formula	space group	system	theory	volume [Å³/atom]	lab value
ZrNbAs	I4/mmm	-1.6% biaxial strain in the (001) plane	TM	17.8	-
Ca2AsSb2	Immm	-	DFT (r2SCAN)	27.3	-
strontium carbide-II	C2/c, no. 15	-	DFT (r2SCAN)	19.3	volume = 19.25 Å³/atom (diffraction)
CoPt5P	P4/mmm, no. 123	-	DFT (r2SCAN)	14.9	-
PtPdNi2Si2	P4mm, no. 99	+1.6% uniaxial deformation along [001]	OFR2	12.6	-
Ca3In2Sb4	Pnnm	-	r2SCAN+rVV10	30.6	-
K2MnCl5	I4mm	-	r2SCAN+U+rVV10	27.9	-
BiCuO3	Pnma, no. 62	-	DFT (r2SCAN)	14.4	-
Ni2IrZn4	I4/mmm, no. 139	-	DFT (r2SCAN)	13.8	-
V6Mo13N20	P-31m, no. 162	-	DFT (r2SCAN)	9.6	-
RbBaNbO4	Pnma, no. 62	-	DFT (r2SCAN)	19.3	-
MgCd2O3	Cmc21, no. 36	-	DFT (r2SCAN)	14.6	-
GaMo4Se4S4	F-43m	-	DFT (r2SCAN)	19.9	-
RaCr2Bi2	I4/mmm, no. 139	under 1.5 GPa pressure	DFT (PBEsol)	27.2	-
MnNi5Rh2	Pbam, no. 55	-	DFT (r2SCAN)	11.9	-
lithium metaarsenate	R3c, no. 161	-	hybrid DFT (HSE06)	8.4	LiAsO3 (R-3): volume = 9.48 Å³/atom (diffraction)
C12H18F12FeN6Sb2	R-3, no. 148	-	r2SCAN+rVV10	11.4	-
CsDyMnBr6	P312, no. 149	-	r2SCAN+U+rVV10	38.5	-
FeNiTi2O6	R3, no. 146	-	DFT (PBEsol)	10.0	-
Rb2Zn2AsP	P-6m2, no. 187	-	r2SCAN+rVV10	26.7	-
GaAlSb2	R3m, no. 160	under 2 GPa pressure	DFT (PBEsol)	27.9	-
AlHf2NbO8	I-4m2	-0.8% biaxial strain in the (001) plane	DFT (r2SCAN)	11.9	-
Ti4CN	Imma, no. 74	-	DFT (PBEsol)	12.6	-
Sn2NbSe3Te3	P3m1, no. 156	-	rev-vdW-DF2	27.2	-
Zr4Nb3VW4	P2/m	-	DFT (r2SCAN)	18.8	-
SiGe4	R-3m, no. 166	under 3 GPa pressure	Tersoff (force field)	21.3	-
PdSBr	C2/m	+1.5% biaxial strain in the (001) plane	rev-vdW-DF2	23.3	-
LiCuSc2Te4	I-42m, no. 121	-	HSE12	32.1	-
In2Ga5PSb6	R3m, no. 160	+2.4% uniaxial deformation along [0001]	N12	29.4	-
Ag2ZnPbTe4	I-42m, no. 121	under 2 GPa pressure	hybrid DFT (HSE06)	31.7	-
TiMoSiC3	P3m1, no. 156	-	MS-B86bl	12.2	-
C11H11ClFeSi	Cc, no. 9	-	r2SCAN+rVV10	10.2	-